Calculations on Cu2ZnSiSe2Te2 (C2) with GGA-PBEsol yield a heat of formation of -0.25 eV atom⁻¹.
Calculations on Hf4Pd2AgAu5 (I4mm) with MACE-MPA-0 (machine-learned potential) yield a heat of formation of -0.62 eV atom⁻¹.
With r2SCAN+rVV10, we obtain for TlIBr2 (R-3m) a nearest-neighbour I–Br distance of 2.72 angstrom and a nearest-neighbour Tl–Br distance of 3.27 angstrom.
With r2SCAN+rVV10, we obtain for TbAgTe2 (P-421m) an rms vibrational amplitude of silver in the c direction at 298 K of 0.162 angstrom, an rms displacement of Ag perpendicular to c at 298 K of 0.158 angstrom, an rms vibrational amplitude of terbium in the c direction at 298 K of 0.107 angstrom, an rms displacement of Tb perpendicular to c at 298 K of 0.108 angstrom, an rms vibrational amplitude of tellurium in the c direction at 298 K of 0.109 angstrom and an rms displacement of Te perpendicular to c at 298 K of 0.110 angstrom.
With GGA-PBEsol, we obtain for Ga5N2PSb2 (R3m) (on the lattice of Ga5N2PAs2) a density of states N(E) averaged over approximately E_F ± 0.2 eV of 0.188 states/eV per atom.
Calculations on PtRhF6 (P-1) with r²SCAN yield an E_coh (SOC) of 3.52 eV atom⁻¹.
With r²SCAN, we obtain for MoNiPt6 (P4/mmm) an asymmetry parameter η of the Mo EFG tensor of 0.12, a Ni-site V_zz of -13.0 ×10²¹ V/m² and an asymmetry parameter η of the Ni EFG tensor of 0.01.
With r2SCAN+rVV10, we obtain for TlCaLaCl6 (P-31c) a Tl 6s orbital occupancy per atom of 2.0, a VBM-referenced center of mass of the occupied Tl 6s partial DOS of -2.72 eV, a Tl 6p orbital occupancy per atom of 0.7, a La 5d orbital occupancy per atom of 1.5, a La 4f orbital occupancy per atom of 0.2 and a VBM-referenced center of mass of the occupied La 4f partial DOS of -1.50 eV.
With r2SCAN+rVV10 with HSE06 band edges, we obtain for Sb on Te's site in rhombohedral Bi2Te3 (R-3m) (site 6c at 0 0 0.21, in the growth that favours it most) an E_f(q = 0, E_F = E_VBM) of 0.71 eV and an E_f(q = -1, E_F = E_VBM) of 0.71 eV.
Calculations on perovskite calcium manganite (Pnma) with r2SCAN+U yield an incompressibility of 194 GPa. In the lab, it shows a bulk modulus of 195 GPa (orthorhombic perovskite, 300 K, synchrotron powder XRD in diamond anvil cell).
Calculations on RbIrTe2 (R-3m) with r2SCAN+rVV10 yield an energy above the hull (EAH) of 57 meV per atom, an atomisation energy per atom of 3.97 eV atom⁻¹, a density of 7.66 g/cm^3 and a ΔE_f with SOC of -0.591 eV atom⁻¹.
With HSE, we obtain for a neutral Cd monovacancy (VCd) (site 1 of 2) in ordered Cd0.4Zn0.6Te (R3m) (40-atom cell, from the pure elements) (remark: doubtful: it includes the strain energy of another functional's geometry) a defect formation enthalpy ΔH_f of 3.13 eV.